Calculated properties

V$_{\mathrm{Co}}$ in Co$_{3}$InSnS$_{2}$ in R-3m, rhombohedral (defect formation energy minimized over growth conditions) was studied in r²SCAN with HSE06 band edges (remark: further charges may be stable), where its formation energy for E$_{F}$ in the middle of the band gap equals 1.07 eV.

Within DFT-r2SCAN, Eu-151 Mossbauer data on double perovskite Sr$_{2}$EuSbO$_{6}$ is found to have a Eu isomer shift δ (vs. EuF$_{3}$) of 2.6 mm/s.

Within r²SCAN with spin–orbit coupling, Ba$_{2}$ThP$_{2}$N$_{6}$ in R-3m, rhombohedral is found to have an E$_{g}$ (r2SCAN+SOC) of 2.08 eV.

Within r²SCAN+rVV10, monoclinic Hf$_{2}$Te(100) on top of monoclinic ZnWO$_{4}$(110) is found to have a minimum atom–atom distance between film and substrate of 2.08 Å and an interface dipole of -1.46 eV.

C$_{4}$H$_{10}$N$_{2}$O$_{2}$ in Pnma, orthorhombic was studied in DFT-HSE06, where its calculated energy band gap equals 6.12 eV.

Within r²SCAN with HSE06 band edges, La$_{\mathrm{Ca}}$ in CaAlO(BO$_{3}$) in Ccc2, orthorhombic (remark: further charges may be stable) is found to have a number of unpaired electrons (q = +1) of 0.00 and a number of unpaired electrons (q = 0) of 1.

Within HSE06+D3, Sn$_{11}$WS$_{24}$ in R-3, rhombohedral is found to have a crystallographic density D$_{x}$ of 4.82 g/cc.

RbMn$_{5}$Se$_{8}$ in C2/m, monoclinic was studied in DFT-r2SCAN, where its Fermi-level DOS projected onto Mn 3d orbitals (per eV per Mn atom) equals 0.32 and its Fermi-level DOS projected onto Se 4p orbitals (per eV per Se atom) equals 0.56.

Within r²SCAN with HSE06 band edges, O vacancy in Ba3As2P4O16 in C2/c (site 8f at 0.18 0.16 0.46) (remark: further charges may be stable) is found to have a ZPL of the conduction-band-to-defect transition (initial charge state +2) of 3.42 eV and a classical barrier for nonradiative electron capture in the +2 charge state of 0.09 eV.

TlRhSe$_{2}$ in R-3m, rhombohedral was studied in DFT (LDA), where its softest optical mode frequency at q = 0 (negative if unstable) equals 40.50 cm^-1.

Within r²SCAN shifted to the HSE06 gap, calcium scandium aluminum selenide (Ca₂ScAlSe₅) in No. 36 is found to have a long-wavelength limit of the optical refractive index n$_{∞}$ of 2.48, an ε$_{inf}$ of 6.15, an index of refraction n for 589 nm light of 2.65, an optical birefringence (λ → ∞) of 0.026, a birefringence Δn at 589 nm of 0.054 and a direct-transition absorption onset at α = 1 × 10⁴ cm⁻¹ of 2.83 eV.

Rh3Al on amorphous ZrO2 was studied in r²SCAN with HSE06 band edges (remark: a learned potential made the glass; doubtful), where its Schottky barrier to the valence band equals 3.48 eV.

Li$_{3}$Ni$_{4}$Ge$_{4}$ in I-43m, cubic was studied in DFT-r2SCAN, where its Fermi-level DOS projected onto Ni 3d orbitals (per eV per Ni atom) equals 0.40, its Fermi-level DOS projected onto Ge 4s orbitals (per eV per Ge atom) equals 0.035 and its Fermi-level DOS projected onto Ge 4p orbitals (per eV per Ge atom) equals 0.44.

Ca$_{2}$Pb$_{3}$(AsO$_{4}$)$_{3}$Cl in P6$_{3}$/m, hexagonal was studied in r²SCAN shifted to the HSE06 gap, where its direct-transition absorption onset at α = 1 × 10⁴ cm⁻¹ equals 4.87 eV, its calculated offset of the absorption onset above the band gap equals 0.15 eV, its direct-transition absorption onset at α = 10 × 10⁴ cm⁻¹ equals 5.18 eV, its direct optical absorption coefficient α at λ = 589 nm equals 0.00 per μm and its ideal solar conversion efficiency of a 0.5 micron thick PV cell without phonon-assisted absorption equals 0.0 %.

Within Boltzmann equation in PET-OMat, on a structure that the potential relaxed and DFT didn't, FeAu2RhO4 in R-3m (temperature: 300) is found to have a direction-averaged lattice thermal conductivity at 300 K from the phonon BTE with a machine-learning interatomic potential of 27.17 W m⁻¹ K⁻¹, a lattice contribution to the thermal conductivity at 300 K, maximum over all directions (Boltzmann transport, machine-learnt potential) of 29.81 W m⁻¹ K⁻¹, a lowest directional lattice thermal conductivity at 300 K from the Boltzmann transport equation with a machine-learning interatomic potential of 25.86 W m⁻¹ K⁻¹, a MLIP-based Boltzmann-transport lattice thermal conductivity anisotropy (highest/lowest direction) at 300 K of 1.15, an isotropic average of κ$_{l}$ at 300 K in the absence of isotopic disorder (MLFF-based Boltzmann transport calculation) of 27.21 W m⁻¹ K⁻¹ and a mean frequency-normalised phonon linewidth at 300 K from MLIP-based Boltzmann transport of 1.13 %.

CsCl-type NdCd(100) on top of cubic TiC(100) was studied in r²SCAN+rVV10, where its interface separation energy equals 2.18 J/m^2, its minimum atom–atom distance between film and substrate equals 2.51 Å and its contact potential difference Φ(NdCd) − Φ(TiC) equals -1.75 eV.

Within DFT-r2SCAN, Ru$_{3}$Al$_{2}$Ge in Cmmm, orthorhombic is found to have a reflection dip wavelength λ$_{dip}$ of 640 nm and a minimum reflectance of the dip of 23 %.

Within r²SCAN shifted to the HSE06 gap, KTlO2 in R-3m is found to have a long-wavelength limit of the optical refractive index n$_{∞}$ of 2.11, an ε$_{inf}$ of 4.44, an index of refraction n for 589 nm light of 2.23, an optical birefringence (λ → ∞) of 0.137, a birefringence Δn at 589 nm of 0.160 and a direct-transition absorption onset at α = 1 × 10⁴ cm⁻¹ of 2.69 eV.

Within r²SCAN+U, Ca$_{2}$CoZrO$_{6}$ in P2$_{1}$/c, monoclinic is found to have a hole eff. mass (a direction) of 3.5 m₀, an effective mass of holes in the b direction of 4.4 m₀ and a hole effective mass m$_{h}$* normal to the (001) plane of 13 m₀.

Within DFT-r2SCAN, FrLiSO₃·2H₂O in Cm is found to have an average Fr Bader charge of 0.91 e, an average Li Bader charge of 0.90 e, an average H Bader charge of 0.63 e, an average S Bader charge of 2.59 e and an average O Bader charge of -1.38 e.

Y2S2Se in Immm was studied in DFT (LDA) (remark: doubtful), where its reciprocal of the direction-averaged inverse hole effective mass equals 0.606 m₀.

Mg2VPt9 in P4/mmm was studied in DFT-r2SCAN, where its modulus of the vanadium nuclear quadrupole coupling e²Qq/h equals 0.762 MHz and its position of the highest-frequency peak in the vanadium NQR spectrum equals 0.163 MHz.

Within DFT-r2SCAN, BaCu$_{2}$Si$_{3}$ in Cmcm, orthorhombic is found to have an incompressibility of 81 GPa.

Within DFT-HSE06, LaTaO$_{4}$ in I4$_{1}$/a, tetragonal is found to have a V/N of 14.1 Å^3/atom. In experiments on LaTaO4 (Cmc21), the volume is 13.63 Å³/atom (diffraction).

Ca$_{2}$N$_{2}$S in C2/c, monoclinic was studied in DFT-r2SCAN (remark: may be too low, without LO-TO splitting), where its phonon cut-off frequency ν$_{max}$ equals 1545 cm^-1.

Within GW (G0W0@r²SCAN), double perovskite barium manganese tungstate is found to have a calculated energy band gap of 3.19 eV.

Ti$_{3}$O$_{5}$ in C2/m, monoclinic was studied in r²SCAN+U, where its hull distance equals 24 meV per atom and its crystallographic density D$_{x}$ equals 4.13 g/cc. As measured, it has a density of 4.24 g/cm³ (298 K).

Within DFT-HSE06, Cs3GeF7 in P4/mbm is found to have a calculated energy band gap of 6.92 eV.

Within DFT-r2SCAN, Cr$_{2}$Se$_{3}$ in P-31c, trigonal is found to have a heat of formation of -0.83 eV/atom. Experiment gives Cr2Se3 (γ) a formation enthalpy of -246.7 kJ/mol (298.15 K, from Gibbs energy at 453 K and calorimetric entropies, electrochemical cell).

Within DFT-PBEsol, Ca$_{3}$MgS$_{2}$O$_{2}$ in Cmmm, orthorhombic is found to have an incompressibility of 76 GPa.

UB$_{4}$ in P4/mbm, tetragonal was studied in DFT-r2SCAN, where its crystallographic density D$_{x}$ equals 9.25 g/cc, its E$_{hull}$ (compound itself excluded from the hull) equals -111 meV per atom, its E$_{coh}$ equals 6.61 eV/atom and its density of states at the Fermi energy equals 0.11 per eV per atom. Experimentally, it has a density of 9.32 g/cm³ (298 K) and a cohesive energy of 6.36 eV per atom (tetragonal, atomization energy from thermochemical data at 298 K).

The (110) surface of LaMnSbO in P4/nmm, tetragonal (half a plane of MnO termination above LaSb) was studied in DFT-r2SCAN, where its E$_{surf}$ equals 1.25 J/m^2.